| formula | symmetry | system | lab value | method | remark | result |
|---|---|---|---|---|---|---|
| WTa$_{2}$N$_{3}$ | P$\bar{6}$2m, no. 189 | - | - | DFT (PBEsol) | - | ρ$_{0λ}$ within the basal plane 14.79 10⁻¹⁶ Ω m²; ρ$_{0λ}$ along c 8.213 10⁻¹⁶ Ω m²; ν$_{H}$ 0.313; aggregate compressional wave velocity V$_{P}$ 6.008 km/s; polycrystalline transverse sound velocity 3.136 km/s; Debye temperature from elastic constants 468.9 K |
| anti-CdI2-type Ti2O | P-3m1 | - | - | r2SCAN+rVV10 | - | asymmetry parameter of the electric field gradient at the titanium site 0.00; ⁴⁹Ti quadrupole coupling constant 3.76 MHz |
| lanthanum trichloride | P6$_{3}$/mmc, no. 194 | - | LaCl3 (P63/m): optical gap = 6.53 eV (10 K, luminescence excitation spectrum) | hybrid DFT (HSE06) | - | calculated minimum direct band gap 5.27 eV |
| PbSbF$_{5}$ | Cm, no. 8 | - | - | PBE0 | - | magnetic moment per atom 0.00 μ_B/atom |
| ThC$_{7}$ | C2/m, no. 12 | - | - | r2SCAN+rVV10 | - | density ρ 6.13 g/cm3; formation energy ΔE$_{cp}$ relative to the most competing phases 68 meV per atom; crystal binding energy relative to isolated atoms 7.63 eV/atom; total DOS at the Fermi energy 0.27 per eV per atom |
| rock-salt tantalum(IV) carbide | - | at a pressure of 8 GPa | TaC (Fm-3m) at ambient pressure: resistivity = 25 μΩ cm (295 K, handbook value) | DFT (PBEsol) | - | resistivity ρ at 300 K 13.3 micro-ohm cm |
| AlMoO3 | R-3 | - | - | hybrid DFT (HSE06) | - | ΔE$_{f}$ -2.41 eV/atom |
| GaBeAc | P6$_{3}$/mmc, no. 194 | - | - | DFT (r2SCAN) | - | bulk elastic modulus 59 GPa |
| Al2SeS | R3m | - | - | rev-vdW-DF2 | - | lowest zone-centre optic mode frequency (negative when imaginary) 75.28 cm⁻¹; direction-averaged lattice contribution to the thermal conductivity at 300 K 20.65 W/m-K; phonon thermal conductivity κ$_{ph}$ in the plane normal to c at 300 K 29.86 W/m-K; c-axis lattice thermal conductivity at 300 K 2.240 W/m-K; orientation-averaged phonon thermal conductivity at 300 K for isotopically pure material 21.88 W/m-K |
| La3ScP4 | Pm-3m | - | - | WC | doubtful: it includes the strain energy of another functional's geometry | LaP–ScP mixing energy (Fm$\bar{3}$m endmembers as reference) 126.8 meV per atom |
| CdMgSe$_{2}$ | Cmmm, no. 65 | - | - | hybrid DFT (HSE06) | - | calculated minimum direct band gap 2.58 eV |
| rock-salt scandium monosulphide | Fm$\bar{3}$m, no. 225 | - | density = 3.59 g/cm³ (pycnometry) | r2SCAN+rVV10 | - | density ρ 3.65 g/cm3; formation energy ΔE$_{cp}$ relative to the most competing phases 13 meV per atom; crystal binding energy relative to isolated atoms 5.78 eV/atom; total DOS at the Fermi energy 0.51 per eV per atom |
| Pt$_{3}$V | Pm$\bar{3}$m, no. 221 | - | - | DFT (r2SCAN) | - | density ρ 17.83 g/cm3; formation energy ΔE$_{cp}$ relative to the most competing phases -22 meV per atom; crystal binding energy relative to isolated atoms 5.95 eV/atom; total DOS at the Fermi energy 0.95 per eV per atom |
| magnesium germanium nitride | R$\bar{3}$m, no. 166 | -0.8% strain applied along the [0001] axis | unstrained MgGeN2 (Pna21): density = 4.41 g/cm³ (X-ray density, X-ray powder diffraction) | DFT (PBEsol) | - | unit cell dimension a 2.967 Å; unit cell dimension c 14.80 Å; density ρ 5.513 g/cm3; ⟨d$_{NN}$⟩ 2.076 Å; shortest N nearest-neighbour distance 2.038 Å; longest center-to-vertex distance in the N coordination polyhedron 2.189 Å |
| Tl$_{6}$Sr$_{7}$Br$_{2}$ | I4/mmm, no. 139 | - | - | r2SCAN+rVV10 | - | largest plasma energy ħω_p along any direction 5.07 eV; plasma frequency anisotropy (ω$_{p}$,max − ω$_{p}$,min) 4.61 eV |
| hexagonal molybdenum monophosphide | - | at a pressure of 4 GPa | - | DFT (PBEsol) | - | ρ$_{0λ}$ within the basal plane 12.35 10⁻¹⁶ Ω m²; ρ$_{0λ}$ along c 8.902 10⁻¹⁶ Ω m² |